First-principles data

Cu3PSe4 [Pmn21] by DFT (r2SCAN) -> ⟨ε_static⟩ 13.8, mean polar phonon frequency 26 meV, mean phonon frequency 20 meV
orthorhombic MgSiN2 [Pna21] by DFT (r2SCAN) -> ⟨ε_static⟩ 8.3, mean polar phonon frequency 105 meV, mean phonon frequency 66 meV [measured: static permittivity 10 (powder)]
β-SrCN2 [R-3m] by DFT (r2SCAN) -> ⟨ε_static⟩ 7.3, mean polar phonon frequency 47 meV, mean phonon frequency 64 meV
karrooite (MgTi2O5) by DFT (r2SCAN) -> ⟨ε_static⟩ 21.7, mean polar phonon frequency 89 meV, mean phonon frequency 50 meV [measured: static permittivity 16 (pseudobrookite type, ceramic, 293 K, at 1 MHz)]